Computed values

formula; space group; theory; volume [Å³ per atom]; experiment
U₂ScNa₃S₆; C2/m; r²SCAN; 22.7; -
TaTiTe₄; P2/m; r2SCAN+rVV10; 28.0; -
MoCs₃F₆; I4/mmm; r2SCAN+U; 23.2; -
NiCuO₃; R3c; r²SCAN; 9.2; -
PtLiNaF₆; P3̄1c; r²SCAN; 12.2; -
AlSr₂LiSi₂; Ibam; GGA-PBEsol; 23.1; -
Hf3P4; C2/m; r²SCAN; 20.3; -
Au₃Na₅; I4/mcm; r²SCAN; 23.1; -
SrZrB₂O₆; R3̄; r²SCAN; 12.2; -
GaTiMn₂; P4/mmm; r²SCAN; 13.6; -
AgAuO₂; R3̄m; GGA-PBEsol; 15.0; -
C7H8Cl2O4; C2; r2SCAN+rVV10; 10.9; volume = 11.42 Å³/atom (100 K, diffraction)
Pt₉Y₂Sb; P4/mmm; r²SCAN; 17.0; -
ordered LaHf₀.₅Ti₀.₅O₂N; Pc; r²SCAN; 13.2; -
La2Ir3PtGe4; P-4m2; r²SCAN; 18.9; -
ZnCe₂Sb₄; P4̄m2; r2SCAN+rVV10; 27.5; -